DFT results

## AuBaGa2In (Imm2)
r2SCAN results
electric field gradient Vzz at Ba: 6.76 ×10²¹ V/m²
EFG asymmetry parameter η at the Ba site: 0.03
Ba quadrupolar coupling constant CQ (absolute value): 38.6 MHz
position of the highest-frequency peak in the barium NQR spectrum: 19.3 MHz
electric field gradient Vzz at In: -9.25 ×10²¹ V/m²
EFG asymmetry parameter η at the In site: 0.03

## AcAl2Cd2 (I4/mmm)
r2SCAN results
formation enthalpy: -0.38 eV per atom

## TeTi5 (110) (Cmmm), terminated by Ti over Ti and Ti
r2SCAN results
workfunction: 3.59 eV

## C6H7N3OS (P2_1/c), under 2 GPa
HSE06+D3 results
first-shell O bond distance (max.): 1.251 Å
volumetric strain: -11.64 %

## cubic LaAlO3 (Pm-3m)
r2SCAN results
dω/dP of the highest-frequency phonon: 6.0 cm-1/GPa
Grüneisen parameter of the highest-frequency mode: 1.91
minimum mode Grüneisen parameter for frequencies at or above 50 cm-1: 1.18
elastic bulk modulus: 212 GPa
lab value: LaAlO3 (rhombohedral perovskite, R-3c): bulk modulus 177 GPa (XRD)

## Nb3S2 (I4/mmm)
r2SCAN+D4 results
interlayer slip barrier per unit area: 8.18 meV/Å^2
sliding barrier ΔE_slide (larger value if there are two inequivalent gaps): 8.18 meV/Å^2

## CuFePd2 (P4/mmm)
PBEsol results
average DOS within approximately ±0.4 eV of the Fermi level: 0.721 states/eV per atom
degree of spin polarisation around EF: -43.82 %
maximum site-projected spin moment: 2.935 μB
magnetocrystalline anisotropy energy (MAE, easy axis positive): 0.024 meV atom⁻¹
uniaxial magnetocrystalline anisotropy constant Ku (positive for easy axis): 0.292 MJ/m³
μ_orb of the most magnetic element: 0.069 μB

## Ti6RuTeSe (P-62c)
PET-OMat-S (machine-learned potential) results
bulk modulus: 127 GPa